compound & space group & case & theory & volume [Å3/atom] & experiment \\
\hline
cubic BiMn₇O₁₂ & - & - & r2SCAN & 10.3 & - \\
Sr2HfTiO6 & P4/mmm & at 2.5 GPa & WC & 12.7 & - \\
Eu2BN2Br & R-3m & - & r2SCAN & 20.7 & - \\
TiO2(B) & C2/m & - & PET-MAD-S 1.6 (machine-learned potential) & 11.9 & TiO2 (P42/mnm): volume = 10.41 Å³/atom (diffraction) \\
tetragonal Cs₂AuCdI & P4/nmm & at 2 gigapascals & PET-OMat-S (machine-learned potential) & 39.5 & - \\
trigonal W₂Zn₉Ga₃ & P-3m1 & - & r2SCAN & 15.8 & - \\
α-TeO₂ & - & - & PBEsol & 14.6 & volume = 14.66 Å³/atom (diffraction) \\
tetragonal Y₄AuZn & P4/mmm & (001) biaxial strain, ε = +2.4% & r2SCAN & 27.5 & - \\